Tables give the first ionisation energy of actinium as 5.38 eV.

Barium's first ionisation energy is 5.21 eV.

For vanadium, the first ionisation energy is 6.75 eV.

In the gas phase, Es has a first ionisation energy of 6.37 eV as a free atom.